Simulation summary

We ran HSE on O3-type sodium thiochromite and found that its electronic permittivity is 6.25, its refractive index is 2.50, its birefringence is 0.568, its reflectance below the gap is 0.184 and its electronic polarisability is 10.9 Å³ per formula unit. When triclinic Hf7ZrO16 (P1, #1) is calculated with HSE, the electronic permittivity is 4.45, the refractive index is 2.11, the birefringence is 0.047, the reflectance below the gap is 0.127 and the electronic polarisability is 34.2 Å³ per formula unit. We ran HSE on orthorhombic Sr3Sn2O7 (Cmcm, #63) and found that its electronic permittivity is 3.61, its refractive index is 1.90, its birefringence is 0.017, its reflectance below the gap is 0.096 and its electronic polarisability is 18.9 Å³ per formula unit. When cubic boron nitride (F-43m, #216) (using the r²SCAN-relaxed structure) is calculated with r2SCAN with independent particles and HSE06's gap, the electronic permittivity is 4.19. Experimentally, it has an electronic permittivity of 4.5. When trigonal BaSiTeO6 (P312, #149) is calculated with HSE, the electronic permittivity is 3.07, the refractive index is 1.75, the birefringence is 0.092, the reflectance below the gap is 0.075 and the electronic polarisability is 12.3 Å³ per formula unit. We ran r²SCAN on Sr4Hf3SnO12 (P-1) and found that its electronic permittivity is 4.01, its ionic permittivity is 20.6, its refractive index is 2.00, its birefringence is 0.009, its reflectance below the gap is 0.112 and its electronic polarisability is 32.4 Å³ per formula unit. When tetragonal lead zirconium oxide (I4/mcm, #140) is calculated with HSE, the electronic permittivity is 5.62, the refractive index is 2.37, the birefringence is 0.048, the reflectance below the gap is 0.165 and the electronic polarisability is 10.2 Å³ per formula unit. When PbZrO3 (Pbam) is measured, the electronic permittivity is 4.8 and the refractive index is 2.16 (at 589 nm, least principal value). We ran r2SCAN and HSE06 on CaGd2O4 (Fd-3m) and found that its electronic permittivity is 3.42, its ionic permittivity is 11.0, its refractive index is 1.85, its birefringence is 0.000, its reflectance below the gap is 0.089 and its electronic polarisability is 12.3 Å³ per formula unit.